First-principles data

- Bi$_{5}$AuCa$_{8}$ in I-4, tetragonal: r2SCAN+rVV10 gap slope with pressure -16.1 meV/GPa, theoretical gap slope with log volume 0.61 eV, theoretical least direct gap slope with log volume 0.62 eV, hydrostatic bulk modulus 38.1 GPa
- Ga$_{5}$InSb$_{6}$ in P3m1, trigonal: PET-OMat-S+D3(BJ) (machine-learned potential) lowest optical phonon at the zone centre (negative if imaginary) 24.84 cm⁻¹, mean lattice thermal conductivity at 300 K 5.981 W/(m K), lattice thermal conductivity across the c axis at 300 K 6.639 W/(m K), lattice thermal conductivity along the c axis at 300 K 4.664 W/(m K), mean lattice thermal conductivity at 300 K with a single isotope of each element 6.044 W/(m K)
- Ni3Pt in Pmmm, (010) surface, ending in NiPt over 2 Ni: r2SCAN meta-GGA work function 5.28 eV
- Fe3Si in Fm-3m, -2.4% uniaxial strain along [001]: LDA (VWN) magnetic moment 1.07 μB per atom; vs expt.: unstrained Fe3Si (Fm-3m): net moment = 1.2 μB/atom (roughly)